Computed values

Ca2CrNbO6 (space group #14), (010) slab, 8.2 Å slab by r²SCAN+rVV10 (remark: not the ground state) → surface electron affinity 3.57 eV
BaSrPH (space group P21/c) by r²SCAN+rVV10 → G-modulus 21 GPa, Young's modulus E 53 GPa
tetragonal PbVO3 by r²SCAN+U → root mean square atomic displacement (Pb, ∥ c, 298 K) 0.090 Å, u_rms of Pb perpendicular to c at 298 K 0.080 Å, root mean square atomic displacement (V, ∥ c, 298 K) 0.083 Å, u_rms of V perpendicular to c at 298 K 0.064 Å, root mean square atomic displacement (O, ∥ c, 298 K) 0.102 Å, u_rms of O perpendicular to c at 298 K 0.092 Å
Y3NiIn3Sn2 (space group #189) by r2SCAN meta-GGA → yttrium electric field gradient (V_zz) -0.45 ×10²¹ V/m², EFG asymmetry (Y) 0.62, nickel electric field gradient (V_zz) 0.84 ×10²¹ V/m², EFG asymmetry (Ni) 0.11, Ni NQCC (absolute value) 3.27 MHz, frequency of the uppermost Ni NQR line 1.64 MHz
Cu2FeSiS4 (space group #31) by r²SCAN and HSE06 → longitudinal e_max 0.23 C/m², maximum longitudinal piezoelectric strain coefficient 2.2 pC/N, maximum shear piezoelectric response d_shear 3.0 pC/N, abs(d_h) 0.3 pC/N, max. longitudinal piezo voltage constant g 30.0 mV m/N, maximum piezoelectric coupling k² for the thickness mode 0.4 %
Al5C3N (space group #194) by r2SCAN meta-GGA → powder d_eff 0.00 pm/V, largest nonlinear optical coefficient d with fundamental and second harmonic polarised in the same direction 0.00 pm/V
ScMnAl8 (space group #38) by r2SCAN meta-GGA (remark: the magnetic order is undecided) → magnetic moment per atom 0.00 μ_B/atom
CaO2(001)/PbClF(001) by r²SCAN+rVV10 with HSE06 band edges → VBO (CaO2 relative to PbClF) 1.57 eV
MgSnAsP (space group Cc) by r²SCAN and r²SCAN+rVV10 (remark: signs depend on the cell's orientation) → r23^el -4.10 pm/V, r13^el 4.04 pm/V, r42^el -3.81 pm/V, r51^el 3.74 pm/V, r53^el 0.25 pm/V, r21^el 0.29 pm/V
Ni8P3 (space group #167) by r²SCAN+rVV10 → magnetic moment per atom 0.00 μ_B/atom
Ca3RuGa3Ge2 (space group #189) by r2SCAN meta-GGA → N_3d(E_F) of Ca in states/(eV·Ca atom) 0.38, N_4d(E_F) of Ru in states/(eV·Ru atom) 1.23, N_4s(E_F) of Ga in states/(eV·Ga atom) 0.072, N_4p(E_F) of Ga in states/(eV·Ga atom) 0.54, N_4s(E_F) of Ge in states/(eV·Ge atom) 0.025, N_4p(E_F) of Ge in states/(eV·Ge atom) 0.42
Sr2LaTe3 (space group #164) by r²SCAN+rVV10 → G-modulus 25.3 GPa, Young's modulus E 63.7 GPa, ν 0.26, density 5.42 g/cc, modulus of hydrostatic compression 43.6 GPa, universal anisotropy index A^U 1.9
La4Ga6O15 (space group Ima2), (100) surface, ending in half a plane of O over La2Ga2O5, from the bulk band edges by HSE06 hybrid DFT → VBM depth below vacuum 7.26 eV
Rb2PtS2 (space group #36) by HSE06 hybrid DFT → calculated minimum direct band gap 2.89 eV, calculated energy gap including spin-orbit interaction 2.40 eV, calculated lowest direct bandgap including spin-orbit interaction 2.84 eV
orthorhombic GeTe by r²SCAN+rVV10 → average Bader volume of Ge 20.5 Å^3, average Bader volume of Te 32.9 Å^3
Sr2PdO3 (space group #71), V(Pd)^0 defect, Pd-rich by r2SCAN meta-GGA → defect formation enthalpy ΔH_f 1.89 eV
Ba3SrAg4Se6 (space group #8) by DFT-LDA (remark: doubtful: it includes the strain energy of another functional's geometry) → ΔH_mix relative to Ba2Ag2Se3 (C2/m) and Sr2Ag2Se3 (C2/m) -6.475 meV/atom
Sc7Ir2Te2 (space group #44) by r2SCAN meta-GGA → CIELAB lightness 69, colour parameter a* 4, b* 2, C*_ab 5
Cs3K2PuF9 (space group #164) by r²SCAN+U → μ_0M_s 0.14 T
AuSnSe2 (space group #166) by r²SCAN+rVV10 → (ρλ)_max (worst transport axis) 32.2 ×10⁻¹⁶ Ω m²
spinel CdAl2O4 by r2SCAN meta-GGA → heat of formation -2.70 eV atom⁻¹; vs expt.: formation enthalpy = -1917 kJ/mol, or -2.838 eV/atom (298 K, Kubaschewski's thermochemical tables)
Ca2MgGeN (space group #123) by r2SCAN meta-GGA → average Bader volume of Ca 13.7 Å^3, average Bader volume of Mg 7.0 Å^3, average Bader volume of Ge 43.6 Å^3, average Bader volume of N 20.8 Å^3
Mg2GeS4 (space group #62) by r2SCAN meta-GGA → first-neighbor distance r(Ge–S) 2.19 Å, first-neighbor distance r(Mg–S) 2.56 Å
Rb2ZrF6 (space group P-3m1), (10-10) surface, ending in RbF over 2 F, from the bulk band edges by r2SCAN meta-GGA → VBM depth below vacuum 7.90 eV